DFT results

1. L12 LaSn3 [Pm-3m]: DFT-r2SCAN unscreened plasma energy ħω_pl 7.2 eV, RMS Fermi speed 0.92 ×10⁶ m/s, Fermi-level density of states g(E$_{F}$) summed over spin 0.65 per eV per atom, electron-phonon interaction constant λ$_{el}$-ph 1.11, transport electron-phonon coupling constant 1.18, phonon energy ħω where cumulative λ$_{tr}$(ω) reaches λ$_{tr}$/2 7.0 meV [experiment: electron–phonon coupling constant = 0.8 (by McMillan's formula, experimental value quoted from Toxen et al.)]
2. YPtAs [P63/mmc]: PBEsol+SOC unscreened plasma energy ħω_pl 3.0 eV, RMS Fermi speed 0.54 ×10⁶ m/s, Fermi-level density of states g(E$_{F}$) summed over spin 0.23 per eV per atom, electron-phonon interaction constant λ$_{el}$-ph 0.36, transport electron-phonon coupling constant 0.40, phonon energy ħω where cumulative λ$_{tr}$(ω) reaches λ$_{tr}$/2 8.1 meV
3. PtSnSi [R-3m]: DFT-r2SCAN unscreened plasma energy ħω_pl 7.1 eV, RMS Fermi speed 1.05 ×10⁶ m/s, logarithmic moment ω$_{ln}$ of the Eliashberg function 8.9 meV, coupling-weighted RMS phonon energy 15 meV, Eliashberg function moment 2∫ω α²F(ω) dω 160 meV², phonon energy at 50% of the integrated e-ph coupling strength λ 8.0 meV
4. platinum silicide (PtSi) [#63]: DFT-r2SCAN unscreened plasma energy ħω_pl 4.3 eV, RMS Fermi speed 0.67 ×10⁶ m/s, Fermi-level density of states g(E$_{F}$) summed over spin 0.25 per eV per atom, electron-phonon interaction constant λ$_{el}$-ph 0.45, transport electron-phonon coupling constant 0.43, phonon energy ħω where cumulative λ$_{tr}$(ω) reaches λ$_{tr}$/2 12 meV [experiment: PtSi (Pnma): plasma energy = 3.69 eV (film, IR ellipsometry)]
5. CaGa4 [C2/m]: DFT-r2SCAN unscreened plasma energy ħω_pl 3.3 eV, RMS Fermi speed 0.74 ×10⁶ m/s, logarithmic moment ω$_{ln}$ of the Eliashberg function 10 meV, coupling-weighted RMS phonon energy 14 meV, Eliashberg function moment 2∫ω α²F(ω) dω 75 meV², phonon energy at 50% of the integrated e-ph coupling strength λ 9.4 meV
6. ZrSi2-type HfGe$_{2}$: DFT-r2SCAN unscreened plasma energy ħω_pl 3.9 eV, RMS Fermi speed 0.63 ×10⁶ m/s, Fermi-level density of states g(E$_{F}$) summed over spin 0.26 per eV per atom, electron-phonon interaction constant λ$_{el}$-ph 0.34, transport electron-phonon coupling constant 0.34, phonon energy ħω where cumulative λ$_{tr}$(ω) reaches λ$_{tr}$/2 16 meV
7. titanium niobium carbide (Ti$_{2}$Nb$_{2}$C$_{3}$) [#12]: DFT-r2SCAN unscreened plasma energy ħω_pl 3.2 eV, RMS Fermi speed 0.39 ×10⁶ m/s, logarithmic moment ω$_{ln}$ of the Eliashberg function 33 meV, coupling-weighted RMS phonon energy 46 meV, Eliashberg function moment 2∫ω α²F(ω) dω 670 meV², phonon energy at 50% of the integrated e-ph coupling strength λ 28 meV
8. hafnium zirconium nitride (Hf$_{2}$ZrN) [#65]: PBEsol+SOC unscreened plasma energy ħω_pl 3.6 eV, RMS Fermi speed 0.47 ×10⁶ m/s, Fermi-level density of states g(E$_{F}$) summed over spin 0.38 per eV per atom, electron-phonon interaction constant λ$_{el}$-ph 0.25, transport electron-phonon coupling constant 0.29, phonon energy ħω where cumulative λ$_{tr}$(ω) reaches λ$_{tr}$/2 20 meV
9. A15 Mo3Pt [Pm-3n]: PBEsol+SOC unscreened plasma energy ħω_pl 4.6 eV, RMS Fermi speed 0.35 ×10⁶ m/s, Fermi-level density of states g(E$_{F}$) summed over spin 1.01 per eV per atom, electron-phonon interaction constant λ$_{el}$-ph 1.04, transport electron-phonon coupling constant 1.25, phonon energy ħω where cumulative λ$_{tr}$(ω) reaches λ$_{tr}$/2 12 meV
10. barium antimonide (Ba$_{2}$Sb) [#139]: PBEsol+SOC ħω_p,a 2.6 eV, c-axis plasma frequency 0.63 eV
11. iridium telluride (IrTe$_{2}$) [#12]: DFT-r2SCAN unscreened plasma energy ħω_pl 2.1 eV, RMS Fermi speed 0.49 ×10⁶ m/s, Fermi-level density of states g(E$_{F}$) summed over spin 0.17 per eV per atom, electron-phonon interaction constant λ$_{el}$-ph 0.11, transport electron-phonon coupling constant 0.11, phonon energy ħω where cumulative λ$_{tr}$(ω) reaches λ$_{tr}$/2 14 meV [experiment: IrTe2 (P-3m1): plasma energy = 4.84 eV (single crystal, in the basal plane, 300 K, reflectance)]
12. zirconium zinc carbide (Zr$_{3}$ZnC) [#63]: DFT-r2SCAN ħω_p,a 4.4 eV, ω$_{p}$ (E ∥ b) 2.3 eV, c-axis plasma frequency 2.3 eV